Computed values

Rh3InPb2 (#187) | DFT (PBEsol) | magnetic moment per atom: 0.00 μB per atom
Ba2TaO3N (#107) | r²SCAN+rVV10 | magnetic moment per atom: 0.00 μB per atom
PtCuAl (#156) | DFT (PBEsol) | lowest optical-branch frequency at the BZ center (negative for an imaginary mode): 87.47 1/cm | basal-plane resistivity due to electron-phonon scattering at 300 K: 9.486 μΩ·cm | c-axis electron-phonon resistivity at 300 K: 7.522 μΩ·cm | λe-ph: 0.373 | electron mean free path at 300 K: 9.912 nm
TmHg3 (#194) | DFT (r2SCAN) | ρ: 14.10 g/cc | formation energy ΔEcp relative to the most competing phases: -48 meV/atom | electronic DOS g(EF): 0.47 per eV per atom
CsHgCl3 (#127) | r²SCAN+rVV10 | electron density-of-states effective mass: 0.68 mₑ | electron effective mass in the lightest direction: 0.53 mₑ | largest principal value of the conduction-band effective mass tensor: 0.66 mₑ | energy of the next band above the CBM at the same k-point, relative to the CBM: 3.84 eV | DOS effective mass md* for holes: 0.93 mₑ | mh* along the lightest direction: 0.63 mₑ
RuNi (R-3m) | DFT (PBEsol) | bulk modulus B: 285 GPa
LiBa2LuSi2 (#26) | r²SCAN+rVV10 | ρ: 4.86 g/cc | formation energy ΔEcp relative to the most competing phases: 59 meV/atom | cohesive energy of the solid: 3.87 eV/atom
Nb2CH (#156) | DFT (r2SCAN) | magnetic moment per atom: 0.00 μB per atom
FeO (#87) | r²SCAN+U | ρ: 2.89 g/cc | formation energy ΔEcp relative to the most competing phases: 181 meV/atom; vs lab value: FeO (Fm-3m): density = 5870 kg/m³
LiPd2Sn (#225) | DFT (r2SCAN) | minimum over directions of the r2SCAN phonon-limited resistivity ρ at 300 K: 9.26 μΩ·cm
SnTeS4 (P-3m1) | r²SCAN+rVV10 | ρ: 4.35 g/cc | formation energy ΔEcp relative to the most competing phases: 51 meV/atom | cohesive energy of the solid: 3.26 eV/atom
CdCl2 (#166), two-dimensional (2D) nanosheet, 2 ML | DFT-LDA | cleavage energy Ecl: 0.22 J/m^2
rock-salt TiC (Fm-3m), +1.12% shear strain between [110] and [001] | GFN1-xTB (tight binding) | lowest optical-branch frequency at the BZ center (negative for an imaginary mode): 376.6 1/cm
Sm2MnN3 (#71) | DFT (PBE) | formation energy: -1.10 eV/atom
Si2CSn (#42), [001] axis strained by +2%, remaining dimensions unchanged | DFT (PBEsol) | calculated bandgap energy: 0.00 eV
RuIrO4 (Cmmm) | DFT (r2SCAN) | formation energy: -1.08 eV/atom
Pt2SnSb (#187) | the RPA on formation and cohesion (on PBEsol's orbitals) (remark: from white Sn) | E_f (RPA): -0.54 eV/atom
Tm3ScNi8Sn4 (#187) | DFT (r2SCAN) | mean atomic volume: 16.6 Å3/atom
CsLaW2O8 (#126) | DFT (r2SCAN) | formation energy: -2.75 eV/atom
LiNi3N (Cmcm) | DFT (r2SCAN) | formation energy: -0.01 eV/atom
LiMgN (#216) | DFT (r2SCAN) | ρ: 2.47 g/cc | formation energy ΔEcp relative to the most competing phases: -66 meV/atom | cohesive energy of the solid: 3.47 eV/atom; vs lab value: LiMgN (antifluorite type): density = 2.41 g/cm³
half-Heusler GdPtBi | DFT (r2SCAN) | ρ: 12.15 g/cc | cohesive energy of the solid: 5.12 eV/atom | electronic DOS g(EF): 0.01 per eV per atom
M'-LuTaO4 (#13), temperature: 300 | Boltzmann equation in PET-MAD, on a structure that the potential relaxed and DFT didn't | proportion of lattice thermal conductivity due to interband phonon tunnelling at 300 K (Boltzmann transport, machine-learned interatomic potential): 6 % | four-phonon scattering fraction for heat-carrying phonons at 300 K (BTE, MLIP): 4 % | phonon mean free path at which the normalized cumulative κL reaches 0.5 (BTE with an MLFF, T = 300 K): 18.7 nm
rosiaite (PbSb2O6) | r²SCAN+rVV10 | ρ: 6.95 g/cc | formation energy ΔEcp relative to the most competing phases: -64 meV/atom | cohesive energy of the solid: 4.47 eV/atom
MnP-type PdSi, +1.5% (001) biaxial strain | DFT (PBE) | unit cell dimension a: 5.700 Å | b: 3.525 Å | c-axis length: 6.083 Å | ρ: 7.309 g/cc | avg. NN distance rNN: 2.464 Å | shortest bond length from Pd to its first coordination sphere: 2.464 Å; vs lab value: PdSi (Pnma): a = 5.617, b = 3.391, c = 6.153 Å (diffraction, on the paper's own axes); unstrained PdSi (Pnma): density = 7.69 g/cm³
ordered W0.5Mo0.5Te2 (#31), two-dimensional (2D) nanosheet, 2 ML | PBE+D3(BJ) | cleavage energy Ecl: 0.59 J/m^2
ReFeB (Pnma) | DFT (r2SCAN) | magnetic moment per atom: 0.00 μB per atom
AgAl3 (#139) | DFT (r2SCAN) | basal-plane resistivity due to electron-phonon scattering at 300 K: 5.714 μΩ·cm | c-axis electron-phonon resistivity at 300 K: 6.377 μΩ·cm | λe-ph: 0.519 | electron mean free path at 300 K: 11.96 nm
CaLaMg2 (Fm-3m) | DFT (r2SCAN) | calculated bandgap energy: 0.00 eV
ZrBeSi (#109) | r²SCAN, at 300 K with vibrations | equilibrium volume at 300 K (r2SCAN + phonons): 14.73 Å3/atom
MgCd2Te3 (#119) | DFT (PBE) | formation energy: -0.60 eV/atom
Ni3Fe3O8 (#166), double counting: fixed, kelvin: 600 | PBEsol+DMFT at 600 K with a fixed double counting, paramagnetic | DMFT-calculated electronic gap of the paramagnet: 0.0 eV | maximum persistent local magnetic moment along one axis in the paramagnetic state (DMFT): 3.9 μ_B | largest DMFT instantaneous local moment m_inst along the spin quantisation axis: 4.00 μ_B